tetragonal Sn4Zn3MgCa2 [P-4m2, No. 115] by r²SCAN => heat of formation -0.35 eV per atom
AgIO3 [Pca21] by PBE => heat of formation -0.26 eV per atom; vs measured: formation enthalpy -171.1 kJ/mol (298 K)
tetragonal Li2PtCa [P4/mmm, No. 123] by PBEsol => heat of formation -0.35 eV per atom
monoclinic NiCuF8 [C2/c, No. 15] by r²SCAN => heat of formation -1.39 eV per atom
orthorhombic Cu3Dy2CsS5 [Cmcm, No. 63] by r²SCAN+rVV10 => heat of formation -1.48 eV per atom
Na4Sn4(C2O4)3F6 [P-1] by r²SCAN => heat of formation -1.79 eV per atom
K2AgAuTe2 [P-6m2] by LDA (remark: doubtful: it includes the strain energy of another functional's geometry) => heat of formation -0.62 eV per atom
tetragonal Tl2ZnIr [P42/mnm, No. 136] by r²SCAN => heat of formation 0.05 eV per atom
cubic InPd6Y12 [Im-3, No. 204] by r²SCAN => heat of formation -0.66 eV per atom
monoclinic C10H8As3O6V [C2, No. 5] by r²SCAN (remark: doubtful: it includes the strain energy of another functional's geometry) => heat of formation -0.24 eV per atom
tetragonal ZnRh4La2Ge3 [P-4m2, No. 115] by r²SCAN => heat of formation -0.90 eV per atom
MnB2O4 [P21/c] by r²SCAN+U => heat of formation -2.51 eV per atom
tetragonal V8N [P42/mnm, No. 136] by optB86b-vdW (remark: doubtful: it includes the strain energy of another functional's geometry) => heat of formation -0.37 eV per atom
triclinic Ca3Cm2Sb3O14 [P-1, No. 2] by r²SCAN => heat of formation -2.59 eV per atom
tetragonal Ru8Cr [I4/mmm, No. 139] by MACE-MPA-0 (machine-learned potential) => heat of formation 0.11 eV per atom
double perovskite WCa3O6 by HSE06 => heat of formation -2.85 eV per atom; vs measured: formation enthalpy -2930 kJ/mol (298 K, thermochemical tables)